Simulation summary

Q: What does r2SCAN meta-GGA give for M-Ta₃LiO₈ (remark: without LO-TO splitting)?
A: The highest optical phonon frequency at Γ is 913 cm⁻¹.

Q: What does DFT (PBEsol) give for CsCl-type GaIr (Pm3̄m, no. 221)?
A: The volume per atom is 13.7 Å^3/atom.
Experimentally, it has a volume of 13.55 Å³/atom (diffraction).

Task: estimate the r2SCAN meta-GGA result for Ta6S (C2/c).
Answer: Ta-projected ⟨ω_ph⟩ 133 cm⁻¹ and S-projected ⟨ω_ph⟩ 329 cm⁻¹

Task: estimate the r2SCAN+rVV10 result for AlSb(111)B/InAs(111)A, coincidence cell 4 (remark: not checked against measurements).
Answer: VBO (AlSb − InAs) 0.27 eV and CBO (AlSb − InAs) 1.50 eV
In the lab, the interface of AlSb with InAs shows a conduction band offset of 1.36 eV (in size, 298 K). In the lab, the interface of InAs with AlSb shows a valence band offset of 0.11 eV (AlSb's edge is the higher, 300 K).

Task: estimate the r2SCAN+U shifted to the HSE06 gap result for Mn₉Al₂Si₈O₃₂H₈ (P1̄, no. 2).
Answer: photon energy hν at the 1 per micron onset of direct absorption 5.53 eV, theoretical onset–gap separation (E_onset − E_gap) 1.20 eV, photon energy hν at the 10 per micron onset of direct absorption 7.07 eV, direct contribution to the absorption coefficient at 589 nm 0.00 per μm and η_max of an ideal 0.5 μm thick solar cell (direct transitions only) 0.0 %

Q: What does r2SCAN+rVV10 give for PaI₂Br (Imm2, no. 44)?
A: The modulus of the Pa atomic spin moment with SO coupling is 1.45 Bohr magnetons.

Task: estimate the r2SCAN meta-GGA result for ZnCa₂BaS₄ (Cmcm, no. 63).
Answer: electron DOS effective mass 0.52 m₀, effective density of states in the conduction band at room temperature 9.4e+18 cm⁻³, energy separation to the next conduction band 0.20 eV, m_h 1.0 m₀, density of states effective mass of holes 1.3 m₀ and effective density of states for holes at room temperature 3.5e+19 cm⁻³

Task: estimate the GW (G₀W₀@r2SCAN) result for defect chalcopyrite Ga₂ZnSe₄.
Answer: theoretical band gap 2.90 eV
Experimentally, it has a band gap of 2.47 eV (powder, 295 K, diffuse reflectance).

Task: estimate the r2SCAN meta-GGA result for the 237Np Mössbauer spectrum of TaNpBa₂O₆ (C2/m, no. 12).
Answer: Np isomer shift relative to NpAl₂ 22 mm/s

Q: What does r2SCAN+rVV10 give for CoNiTe₄ (C2/m, no. 12)?
A: The hyperbolic window width is 0.00 eV and the mean imaginary dielectric constant ε₂ due to interband transitions at wavelengths of 800 to 2500 nm is 30.

Q: What does r2SCAN meta-GGA give for EuTa2O6 (P4/mmm)?
A: The Eu-site V_zz is -1.26 ×10²¹ V/m², the europium electric field gradient (EFG) asymmetry parameter is 0.00, the absolute value of the nuclear quadrupole coupling constant of europium is 27.4 MHz, the highest ν_NQR(Eu) is 8.22 MHz, the Ta-site V_zz is -1.38 ×10²¹ V/m² and the tantalum electric field gradient (EFG) asymmetry parameter is 0.00.

Q: What does r2SCAN+rVV10 with HSE06 band edges give for a Li substitutional on Sr in ThSrBr₆ (Pmma, no. 51) (defect formation energy minimized over growth conditions) (remark: further charges may be stable)?
A: The defect formation energy E^f for a mid-gap Fermi level is 0.89 eV.

Task: estimate the DFT-LDA result for the (010) surface of In5P2Sb3 (Immm) (8.7 Å film).
Answer: theoretical band gap 0.00 eV

Q: What does r2SCAN meta-GGA give for Ga₃ZnZr₂ (R3̄m, no. 166)?
A: The absorption cross section per unit volume of a small sphere in water from 400 to 700 nm is 9.9 μm²/μm³ and the absorption cross section per unit volume of a small sphere in water from 700 to 1350 nm is 4.1 μm²/μm³.

Task: estimate the r2SCAN meta-GGA result for ZrLi₂Rb₂S₄ (C2/m, no. 12).
Answer: heat of formation -1.65 eV per atom

Q: What does DFT (PBEsol) give for NiSi (Pmmn, no. 59) (shear strain of +4.5% between the [010] and [100] directions)?
A: The D(E) averaged from about 0.2 eV below to about 0.2 eV above E_F is 0.285 states/eV per atom, the Fermi velocity averaged over the Fermi surface is 5.662 10⁵ m/s, the ΔE vs. the undeformed cell is 9.196 meV per atom and the shearing stress (τ) is 5.804 GPa.